{"compound": "La9Ni2Sn3", "space_group": "No. 164", "method": "PET-OMat-S (machine-learned potential)", "average volume per atom [Å^3/atom]": 31.3}
{"compound": "CeNdGeCl2", "space_group": "No. 156", "method": "r2SCAN+rVV10", "average volume per atom [Å^3/atom]": 28.5}
{"compound": "Na2MnH6", "space_group": "No. 225", "method": "PBEsol", "average volume per atom [Å^3/atom]": 10.7}
{"compound": "zinc-blende lithium fluoride", "method": "HSE06", "average volume per atom [Å^3/atom]": 10.0, "lab value": "LiF (Fm-3m): volume = 8.17 Å³/atom (diffraction)"}
{"compound": "Sr2Bi2O2Te3", "space_group": "C2/m", "method": "r2SCAN", "average volume per atom [Å^3/atom]": 28.7}
{"compound": "Ce2STeH2", "space_group": "No. 164", "method": "r2SCAN", "average volume per atom [Å^3/atom]": 19.0}
{"compound": "Mg3Ni2In", "space_group": "No. 227", "method": "r2SCAN", "average volume per atom [Å^3/atom]": 17.0}
{"compound": "NbW3S4Se4", "space_group": "Imm2", "system": "+1% uniaxial strain along [001]", "method": "rVV10", "average volume per atom [Å^3/atom]": 20.5}
{"compound": "Ti3SnO8", "space_group": "No. 12", "method": "B3LYP", "average volume per atom [Å^3/atom]": 13.7}
{"compound": "Ti6Li2ZnSn3", "space_group": "No. 12", "method": "PET-OMat-S (machine-learned potential)", "average volume per atom [Å^3/atom]": 17.4}
{"compound": "Hf2N2O", "space_group": "I4/mmm", "method": "TM", "average volume per atom [Å^3/atom]": 17.2}
{"compound": "OsGaCl6", "space_group": "No. 166", "method": "PBEsol", "remark": "not the ground state; doubtful: two programs disagree under PBEsol", "average volume per atom [Å^3/atom]": 33.8}
{"compound": "ZrTi3N4", "space_group": "I4/mmm", "method": "PET-MAD-S 1.6 (machine-learned potential)", "average volume per atom [Å^3/atom]": 10.3}
{"compound": "Rb4PmAc3O8", "space_group": "R-3m", "method": "r2SCAN", "average volume per atom [Å^3/atom]": 20.7}
{"compound": "TiGe", "space_group": "No. 123", "method": "HSE12+SOC", "average volume per atom [Å^3/atom]": 15.5}
{"compound": "PdO2F2", "space_group": "No. 2", "system": "at 0.5 GPa", "method": "rev-vdW-DF2", "average volume per atom [Å^3/atom]": 12.6}
{"compound": "SrP", "space_group": "No. 189", "method": "r2SCAN+rVV10", "average volume per atom [Å^3/atom]": 28.1, "lab value": "volume = 28.14 Å³/atom (diffraction)"}
{"compound": "lead phosphate", "space_group": "No. 15", "method": "r2SCAN", "average volume per atom [Å^3/atom]": 15.2, "lab value": "volume = 13.93 Å³/atom (diffraction)"}
{"compound": "La3RuIn", "space_group": "P-1", "method": "r2SCAN", "average volume per atom [Å^3/atom]": 29.4}
{"compound": "Cs3BaSr2Br9", "space_group": "No. 164", "method": "r2SCAN+rVV10", "average volume per atom [Å^3/atom]": 43.7}
{"compound": "In2Al2Se3S", "space_group": "No. 8", "method": "PBEsol", "average volume per atom [Å^3/atom]": 27.6}
{"compound": "SrYAlSe4", "space_group": "No. 11", "method": "r2SCAN+rVV10", "average volume per atom [Å^3/atom]": 26.3}
{"compound": "Sc4ZnGa", "space_group": "No. 11", "method": "r2SCAN", "average volume per atom [Å^3/atom]": 20.5}
{"compound": "AgPtCuAl5", "space_group": "Cmcm", "method": "MACE-MPA-0 (machine-learned potential)", "average volume per atom [Å^3/atom]": 15.4}